Calculated properties

compound & symmetry & system & method & mean atomic volume [Å³/atom] & expt. \\
\hline
ordered MgTe0.5Se0.5 & R3m, #160 & - & HSE06 & 30 & - \\
SnGeSi4 & I-4m2 & -1.5% biaxial strain in the (001) plane & PET-OMat-S (machine-learned potential) & 23 & - \\
TcCuN2 & P-6m2, #187 & - & r²SCAN & 11 & - \\
GaRhHf & P-62m, #189 & - & r²SCAN & 17 & - \\
Lu2Zn2AsSbO2 & P4mm & - & r²SCAN & 18 & - \\
IrBa2O4 & I4/mmm, #139 & - & r²SCAN & 15 & - \\
Y8C3OS4 & R-3m & - & r²SCAN & 19 & - \\
CsH2N & Cm & +1% biaxial strain in the (100) plane & PBEsol & 18 & - \\
matlockite-type SrClF & P4/nmm, #129 & - & revPBE+D3 & 20 & volume = 19.74 Å³/atom (diffraction) \\
ZnBi2B2O7 & Pba2, #32 & - & rVV10 & 13 & volume = 12.13 Å³/atom (293 K, diffraction) \\
YLa6Se8 & Fm-3m, #225 & - & PBEsol & 29 & - \\
PbTlK & Imma, #74 & - & r²SCAN & 34 & - \\
thiourea (CH4N2S) phase VI & - & - & r2SCAN+D3(BJ) & 10 & - \\
ScMn10Si2 & Cmcm & - & r²SCAN & 14 & - \\
Np3TlK4O12 & Im-3m, #229 & - & r²SCAN & 16 & - \\
K3Na2AlF9 & P-3m1 & - & r²SCAN & 14 & - \\